First-principles data

- LaSeF in P63/mmc: HSE06@PBE calculated energy gap 2.8 eV; vs measured: band gap = 2.81 eV (powder, diffuse reflectance)
- tetragonal AlB3N4 in No. 115, under 12 GPa: DD-r2SCANH calculated minimum direct band gap 5.688 eV
- (10-13)-oriented trigonal AuBi2 surface in No. 164: r2SCAN+rVV10 surface energy per unit area 0.6 J/m²
- (100)-oriented tetragonal BaIn2Ga2 surface in No. 139, 7.1 Å thin film: DFT (r2SCAN) surface energy per unit area 0.7 J/m²
- trigonal NiTiAsO6 in No. 163: r2SCAN+U single-crystal elastic constant C11 326 GPa, single-crystal elastic constant C12 146 GPa, single-crystal elastic constant C13 95.3 GPa, single-crystal elastic constant C33 207 GPa, single-crystal elastic constant C44 74.6 GPa, single-crystal elastic constant C15 -7.0 GPa
- chalcopyrite AgFeSe2: DFT (r2SCAN) softest optical mode frequency at q = 0 (negative if unstable) 30.25 cm-1
- monoclinic Mg3In2P4 in No. 15, under 6 GPa: DFT (PBEsol) harmonic average of the effective mass of holes over crystal directions 0.408 m_e
- cubic La3In5O12 in No. 230: DFT (r2SCAN) single-crystal elastic constant C11 203 GPa, single-crystal elastic constant C12 95.6 GPa, single-crystal elastic constant C44 53.0 GPa
- orthorhombic Sc2TiO5 in No. 36: DFT (r2SCAN) crystallographic density Dx 3.63 g/cm3, signed distance to the hull of all other phases (positive above) -6 meV atom⁻¹, E_coh per atom 7.02 eV/atom
- orthorhombic Li2PbCuF8 in No. 65: r2SCAN+U hull distance 49 meV atom⁻¹, crystallographic density Dx 5.13 g/cm3, formation energy E_f calculated with spin–orbit coupling (SOC) -2.384 eV/atom
- B20 MnSi in No. 198: DFT (r2SCAN) lattice parameter a 4.556 Å, crystallographic density Dx 5.830 g/cm3, average nearest-neighbor distance 2.319 Å; vs measured: a = 4.557 Å (cubic), density = 5.9 g/cm³ (288 K)
- BaZnOTe in P63mc: hybrid DFT (HSE06) calculated smallest valence-to-conduction band separation at the same k-point 3.05 eV, calculated Eg^SOC 2.77 eV, calculated spin-orbit-corrected direct band-gap energy 2.77 eV
- hexagonal Y3Rh2PtIn3 in No. 189: DFT (r2SCAN) 4d-projected local density of states at the Fermi level per eV per yttrium atom 0.62, 4d-projected local density of states at the Fermi level per eV per rhodium atom 0.37, 5d-projected local density of states at the Fermi level per eV per platinum atom 0.22, 5s-projected local density of states at the Fermi level per eV per indium atom 0.033, 5p-projected local density of states at the Fermi level per eV per indium atom 0.53
- Y2CuGe4O12 in P-1, at 300 K: DFT (r2SCAN) heat-carrier mean free path (median) 25 nm, median phonon group velocity (heat-carrying modes) 2.9 km s⁻¹, κ-weighted median phonon relaxation time 7.5 ps
- tetragonal CuAlBr4 in No. 112, O replacing Br, μi fixed by the host's decomposition phases: r2SCAN+rVV10 with HSE06 band edges defect formation energy E^f for a mid-gap Fermi level 2.38 eV
- triclinic V4Mo2O13 in No. 1: r2SCAN+U shear modulus G 49.2 GPa, modulus of elasticity in tension 119 GPa, Poisson's ratio 0.21, crystallographic density Dx 4.25 g/cm3, bulk modulus of elasticity 66.3 GPa, universal anisotropy factor AU 0.47
- (010)-oriented monoclinic Si surface in No. 11, H-terminated 7.7 Å slab: DFT (r2SCAN) surface formation energy with respect to the bulk and H2 molecules 0.099 J/m²
- (0001)-oriented hexagonal Au2Sb surface in No. 194, 8.6 Å thin film: DFT-LDA work function φ 4.3 eV
- monoclinic Pd4AgSe in No. 11: DFT (r2SCAN) plasma frequency ωp 3.02 eV, Fermi-surface rms average of vF 2.81 ×10⁵ m/s, ρ0 × λ 17.0 ×10⁻¹⁶ Ω m², smallest intraband plasma frequency 2.25 eV, largest principal value of ωp 3.41 eV, ρ0λ along the best axis 14.1 ×10⁻¹⁶ Ω m²
- TiSTe in P-6m2: r2SCAN+rVV10 heat of formation -1.0 eV/atom
- trigonal LiTlNpI6 in No. 163: r2SCAN+U Vzz at the Li nucleus 0.00 ×10²¹ V/m², Vzz at the Tl nucleus -2.01 ×10²¹ V/m², asymmetry parameter η of the Tl EFG tensor 0.00, Vzz at the I nucleus 17.1 ×10²¹ V/m², asymmetry parameter η of the I EFG tensor 0.79, I quadrupolar coupling constant CQ (absolute value) 285 MHz
- monoclinic W3I7 in No. 14: DFT (r2SCAN) shear modulus G 3 GPa, modulus of elasticity in tension 8 GPa
- TiPtCuZn in F-43m: DFT (r2SCAN) calculated Eg^SOC 0.00 eV
- rhombohedral Ge3In2S6 in No. 160, fixed Ge3Bi2S6 cell: vdW-DF2 density of electronic states g(E) within roughly 0.4 eV on either side of the Fermi level 0.191 states/eV per atom
- SrLaPt in P4/mmm: DFT (r2SCAN) bare conduction-electron plasma energy Ep 3.47 eV, minimum unscreened plasma energy over polarizations 2.90 eV, energy of the lowest plasmon mode 10.70 eV, plasmonic quality factor −ε1/ε2 at 633 nm 0.47, percentage of solar radiation absorbed by an opaque slab 45 %, light transmittance τv of a 10 nm layer 43 %
- hexagonal ScNb3O6 in No. 189: DFT (r2SCAN) atomic volume 12 Å3/atom
- cubic ZnAl2Se4 in No. 227: DFT (r2SCAN) average Bader volume of Zn 15.0 Å3, average Bader volume of Al 5.4 Å3, average Bader volume of Se 30.7 Å3
- orthorhombic Pt2AgB in No. 63: DFT (r2SCAN) Im ε_inter at ħω = 3 eV 13, Im ε_inter at ħω = 5 eV 5.5
- rhombohedral La2Ge2Se in No. 166, under 6 GPa: DFT-LDA atomic volume 23 Å3/atom
- orthorhombic Ba2Cu2O5 in No. 33, p-type transport: r2SCAN + SOC (remark: The undoped crystal's own electrons and holes change the coefficient by 10 μV/K or more up to 10¹⁹ per cm³ at 900 K, and the second set's often at heavier doping and lower temperature too. Those values, of which some even have their sign reversed, hang on the gap, and on giving electrons and holes the same relaxation time. r2SCAN usually makes a gap too narrow; The holes are so heavy that they may hop rather than move in bands, which the calculation assumes) thermoelectric power (TEP) at 600 K with doping of 1e+18 per cubic centimetre 850 μV K⁻¹, thermoelectric power (TEP) at 600 K with doping of 1e+19 per cubic centimetre 652 μV K⁻¹, thermoelectric power (TEP) at 600 K with doping of 1e+20 per cubic centimetre 453 μV K⁻¹, thermoelectric power (TEP) at 600 K with doping of 1e+21 per cubic centimetre 255 μV K⁻¹
- monoclinic Y2CuP2O in No. 12: DFT (r2SCAN) Y root mean square displacement (1D RMSD) at 0 K 0.037 Å, Cu root mean square displacement (1D RMSD) at 0 K 0.049 Å, P root mean square displacement (1D RMSD) at 0 K 0.049 Å, O root mean square displacement (1D RMSD) at 0 K 0.055 Å
- orthorhombic FeCoNi2 in No. 25: DFT (PBEsol) atomic volume 11 Å3/atom